- rhombohedral ScAsO₃ [R3m, No. 160]: RPA@r2SCAN formation energy -2.6 eV/atom
- rhombohedral silver tin phosphide AgSnP [R3m, No. 160]: RPA@r2SCAN formation energy 0.1 eV/atom
- orthorhombic La₃Ir₃Ga₂ intermetallic [Cmcm, No. 63]: HSE06 (remark: doubtful: it includes the strain energy of another functional's geometry) formation energy -0.8 eV/atom
- tetragonal iron monoaluminide [P4/mmm, No. 123]: r2SCAN formation energy -0.2 eV/atom; vs measured: FeAl (Pm-3m): formation enthalpy = -50 kJ/mol (thermochemical measurement)
- orthorhombic Au₇AgPdSn₃ intermetallic [Imm2, No. 44]: r2SCAN formation energy -0.1 eV/atom
- triclinic Mg₅Al intermetallic [P1, No. 1]: r2SCAN formation energy 0.0 eV/atom
- triclinic CuNbO₃Cl [P1̄, No. 2]: r2SCAN formation energy -1.9 eV/atom
- orthorhombic lanthanum titanium aluminum carbide La₃Ti₃Al₂C₂ [Fmmm, No. 69]: OFR2 formation energy -0.2 eV/atom
- CsPt3S4 [P6/mmm]: PBEsol formation energy -0.5 eV/atom
- hexagonal Zr₄InO₂Se [P6̄m2, No. 187]: LDA formation energy -1.8 eV/atom
- triclinic C₁₀H₁₈N₂O₂ [P1̄, No. 2]: r2SCAN+rVV10 formation energy -0.2 eV/atom
- tetragonal lanthanum oxyiodide [P4/nmm, No. 129]: r2SCAN+D3(BJ) formation energy -3.3 eV/atom